hexagonal cerium ruthenium boride CeRu3B2 [P6/mmm] by r2SCAN → energy above the convex hull 0.0 meV atom⁻¹, cohesive energy (E_coh) 6.41 eV atom⁻¹, electronic density of states at the Fermi level N(E_F) 0.65 per eV per atom, bare linear specific-heat coefficient γ_b 9.12 mJ/(mol K²), ρ_calc 9.79 g/cm^3
TaFeGa [P-62m] by r2SCAN → energy above the convex hull 121 meV atom⁻¹, cohesive energy (E_coh) 5.29 eV atom⁻¹, electronic density of states at the Fermi level N(E_F) 0.42 per eV per atom, bare linear specific-heat coefficient γ_b 3.00 mJ/(mol K²), ρ_calc 11.93 g/cm^3, formation energy with SOC -0.138 eV atom⁻¹
monoclinic Mg3IrZn2 intermetallic [P2/m] by r2SCAN → energy above the convex hull 112 meV atom⁻¹, cohesive energy (E_coh) 2.77 eV atom⁻¹, electronic density of states at the Fermi level N(E_F) 0.28 per eV per atom, bare linear specific-heat coefficient γ_b 4.02 mJ/(mol K²), ρ_calc 6.81 g/cm^3, formation energy with SOC -0.222 eV atom⁻¹
tetragonal La2Y4Ge3O2 [I4/mmm] by r2SCAN → energy above the convex hull 34 meV atom⁻¹, cohesive energy (E_coh) 5.58 eV atom⁻¹, electronic density of states at the Fermi level N(E_F) 0.44 per eV per atom, bare linear specific-heat coefficient γ_b 11.3 mJ/(mol K²), ρ_calc 5.72 g/cm^3
monoclinic Y6CN2S2 [C2/m] by r2SCAN → energy above the convex hull 88 meV atom⁻¹, cohesive energy (E_coh) 5.97 eV atom⁻¹, electronic density of states at the Fermi level N(E_F) 0.30 per eV per atom, bare linear specific-heat coefficient γ_b 7.7 mJ/(mol K²), ρ_calc 5.05 g/cm^3
monoclinic Zn2Al3 intermetallic [C2/m] by r2SCAN → energy above the convex hull 59 meV atom⁻¹, cohesive energy (E_coh) 2.68 eV atom⁻¹, electronic density of states at the Fermi level N(E_F) 0.36 per eV per atom, bare linear specific-heat coefficient γ_b 4.20 mJ/(mol K²), ρ_calc 4.48 g/cm^3
Ni20Sn3B6 [Fm-3m] by r2SCAN → energy above the convex hull 11 meV atom⁻¹, cohesive energy (E_coh) 5.08 eV atom⁻¹, electronic density of states at the Fermi level N(E_F) 0.65 per eV per atom, bare linear specific-heat coefficient γ_b 44.7 mJ/(mol K²), ρ_calc 8.95 g/cm^3, formation energy with SOC -0.251 eV atom⁻¹
rhombohedral potassium indium uranium sulfide K3InU3S8 [R-3m] by r2SCAN+rVV10 → energy above the convex hull 46 meV atom⁻¹, cohesive energy (E_coh) 4.80 eV atom⁻¹, electronic density of states at the Fermi level N(E_F) 0.27 per eV per atom, bare linear specific-heat coefficient γ_b 9.6 mJ/(mol K²), ρ_calc 4.83 g/cm^3, formation energy with SOC -1.593 eV atom⁻¹
tetragonal Fe2ZnAl3 intermetallic [P4/mmm] by r2SCAN → energy above the convex hull 81 meV atom⁻¹, cohesive energy (E_coh) 3.72 eV atom⁻¹, electronic density of states at the Fermi level N(E_F) 0.38 per eV per atom, bare linear specific-heat coefficient γ_b 5.40 mJ/(mol K²), ρ_calc 5.58 g/cm^3
orthorhombic Zr2CuZn3 intermetallic [Pmm2] by r2SCAN → energy above the convex hull 49 meV atom⁻¹, cohesive energy (E_coh) 3.57 eV atom⁻¹, electronic density of states at the Fermi level N(E_F) 0.71 per eV per atom, bare linear specific-heat coefficient γ_b 10.02 mJ/(mol K²), ρ_calc 7.36 g/cm^3
tetragonal IrCu8 intermetallic [I4/mmm] by r2SCAN → energy above the convex hull 43 meV atom⁻¹, cohesive energy (E_coh) 4.21 eV atom⁻¹, electronic density of states at the Fermi level N(E_F) 0.41 per eV per atom, bare linear specific-heat coefficient γ_b 8.73 mJ/(mol K²), ρ_calc 10.93 g/cm^3, formation energy with SOC 0.043 eV atom⁻¹
rhombohedral Ag4GeP10 [R3m] by r2SCAN → energy above the convex hull 32 meV atom⁻¹, cohesive energy (E_coh) 3.31 eV atom⁻¹, electronic density of states at the Fermi level N(E_F) 0.06 per eV per atom, bare linear specific-heat coefficient γ_b 2.1 mJ/(mol K²), ρ_calc 4.57 g/cm^3
orthorhombic titanium chromium germanide TiCrGe [Pnma] by r2SCAN → energy above the convex hull 5 meV atom⁻¹, cohesive energy (E_coh) 4.46 eV atom⁻¹, electronic density of states at the Fermi level N(E_F) 0.53 per eV per atom, bare linear specific-heat coefficient γ_b 3.72 mJ/(mol K²), ρ_calc 6.29 g/cm^3
CaZrIr2Al [I-4m2] by r2SCAN → energy above the convex hull 27 meV atom⁻¹, cohesive energy (E_coh) 5.94 eV atom⁻¹, electronic density of states at the Fermi level N(E_F) 0.49 per eV per atom, bare linear specific-heat coefficient γ_b 5.75 mJ/(mol K²), ρ_calc 8.92 g/cm^3, formation energy with SOC -0.796 eV atom⁻¹
trigonal Mg2ZrRh3 intermetallic [P-3m1] by r2SCAN → energy above the convex hull 0.0 meV atom⁻¹, cohesive energy (E_coh) 5.00 eV atom⁻¹, electronic density of states at the Fermi level N(E_F) 0.25 per eV per atom, bare linear specific-heat coefficient γ_b 3.60 mJ/(mol K²), ρ_calc 7.93 g/cm^3
tetragonal Nb2Ni9Zn intermetallic [P4/mmm] by r2SCAN → energy above the convex hull 14 meV atom⁻¹, cohesive energy (E_coh) 4.92 eV atom⁻¹, electronic density of states at the Fermi level N(E_F) 0.18 per eV per atom, bare linear specific-heat coefficient γ_b 4.9 mJ/(mol K²), ρ_calc 9.23 g/cm^3
orthorhombic manganese copper silicide MnCu14Si [Amm2] by r2SCAN → energy above the convex hull 32 meV atom⁻¹, cohesive energy (E_coh) 3.92 eV atom⁻¹, electronic density of states at the Fermi level N(E_F) 0.32 per eV per atom, bare linear specific-heat coefficient γ_b 11.8 mJ/(mol K²), ρ_calc 8.65 g/cm^3
orthorhombic yttrium iron cobalt boride YFe2Co2B [Cmm2] by r2SCAN → energy above the convex hull 90 meV atom⁻¹, cohesive energy (E_coh) 5.08 eV atom⁻¹, electronic density of states at the Fermi level N(E_F) 0.40 per eV per atom, bare linear specific-heat coefficient γ_b 5.64 mJ/(mol K²), ρ_calc 7.10 g/cm^3
cubic Ca3Pd4Ga4 intermetallic [I-43m] by r2SCAN → energy above the convex hull 27 meV atom⁻¹, cohesive energy (E_coh) 3.84 eV atom⁻¹, electronic density of states at the Fermi level N(E_F) 0.24 per eV per atom, bare linear specific-heat coefficient γ_b 6.4 mJ/(mol K²), ρ_calc 6.00 g/cm^3
Mg3Pd [Cmcm] by r2SCAN → energy above the convex hull 35 meV atom⁻¹, cohesive energy (E_coh) 2.69 eV atom⁻¹, electronic density of states at the Fermi level N(E_F) 0.35 per eV per atom, bare linear specific-heat coefficient γ_b 3.28 mJ/(mol K²), ρ_calc 3.78 g/cm^3
Ti8Al3 [C2/m] by r2SCAN → energy above the convex hull 34 meV atom⁻¹, cohesive energy (E_coh) 4.66 eV atom⁻¹, electronic density of states at the Fermi level N(E_F) 0.68 per eV per atom, bare linear specific-heat coefficient γ_b 17.7 mJ/(mol K²), ρ_calc 4.18 g/cm^3
Pt3Ga [I4/mcm] by r2SCAN → energy above the convex hull 0.0 meV atom⁻¹, cohesive energy (E_coh) 5.45 eV atom⁻¹, electronic density of states at the Fermi level N(E_F) 0.53 per eV per atom, bare linear specific-heat coefficient γ_b 5.04 mJ/(mol K²), ρ_calc 18.16 g/cm^3, formation energy with SOC -0.444 eV atom⁻¹; vs expt.: Pt3Ga (Pm-3m): formation enthalpy -165 kJ/mol (powder, direct synthesis calorimetry at 1373 K)
orthorhombic ThPa2Fe intermetallic [Cmcm] by r2SCAN → energy above the convex hull 3 meV atom⁻¹, cohesive energy (E_coh) 5.86 eV atom⁻¹, electronic density of states at the Fermi level N(E_F) 1.18 per eV per atom, bare linear specific-heat coefficient γ_b 11.12 mJ/(mol K²), ρ_calc 13.5 g/cm^3, formation energy with SOC -0.037 eV atom⁻¹
hexagonal zirconium monotelluride (ZrTe) [P-6m2] by r2SCAN → energy above the convex hull 0.0 meV atom⁻¹, cohesive energy (E_coh) 5.02 eV atom⁻¹, electronic density of states at the Fermi level N(E_F) 0.12 per eV per atom, bare linear specific-heat coefficient γ_b 0.58 mJ/(mol K²), ρ_calc 7.49 g/cm^3, formation energy with SOC -1.031 eV atom⁻¹